Simulation summary

Sb2SSe2 (C2/m); r²SCAN+D4; calculated band gap: 0.17 eV [experimental value: Sb2SSe2 (alloy, Pnma): band gap = 1.25 eV (nanostructure, optical absorption)]
PdTiZr2 (P4/mmm); DFT-r2SCAN; calculated band gap: 0.00 eV